Calculated properties

As measured, NdGaO3 (Pnma) has a heat capacity of 423 J/(mol K) for Nd4Ga4O12 (295 K, quoted experimental value). harmonic phonons in HSE06 (as a correction to r²SCAN's) predicts that NdGaO3 (Pnma) has a vibrational entropy at 298 K by HSE06 of 102.0 J/(mol K), a harmonic heat capacity at 298 K by HSE06 of 99.0 J/(mol K), a ratio of the lowest phonon gap's upper edge to its lower (1 if there is no gap) by HSE06 of 1.06, a highest phonon at Γ without the LO shift by HSE06 of 698 cm⁻¹, a most imaginary phonon (negative, or 0 if there is none) by HSE06 of 0 cm⁻¹ and a lowest optical phonon at Γ (negative if imaginary) by HSE06 of 94 cm⁻¹.